[lab-measured] Gd2Re3Si5 (P4/mnc, Z = 4, diffraction): unit-cell volume = 667.7 Å³, or 16.69 Å³ per atom
[lab-measured] Eu2Ge3Au (Fmmm, Z = 8, 293 K, diffraction): unit-cell volume = 1147 Å³, or 23.89 Å³ per atom
[lab-measured] Cr3Ir (A15, Pm-3n, 8 atoms per cell): unit-cell volume = 102.8 Å³, or 12.85 Å³ per atom
[lab-measured] C4H9Cl2Si (P-1, Z = 2, 150 K, diffraction): unit-cell volume = 381.3 Å³, or 11.92 Å³ per atom
[lab-measured] Y2C (anti-CdCl2 type, R-3m, hexagonal axes, 9 atoms per cell): unit-cell volume = 203.5 Å³, or 22.61 Å³ per atom
[lab-measured] Mg6Ni16Ge7 (Mg6Cu16Si7 type, Fm-3m, Z = 4, x-ray diffraction): unit-cell volume = 1534 Å³, or 13.22 Å³ per atom
[lab-measured] LiNO3 (calcite type (NaNO3 structure), hexagonal cell, R-3c, hexagonal axes, Z = 6, 524 K): unit-cell volume = 301.7 Å³, or 10.06 Å³ per atom
[lab-measured] Ca7NbSi4O17F (Pc, 60 atoms per cell, diffraction): unit-cell volume = 784.2 Å³, or 13.07 Å³ per atom